| formula | space group | functional | cell volume per atom [Å3/atom] | observed |
|---|---|---|---|---|
| ScRhPtCu | Pmmm | DFT-r2SCAN | 14.7 | - |
| rhombohedral MoS2 | - | HSE06+D3(BJ) | 16.6 | volume 17.68 Å³/atom (diffraction) |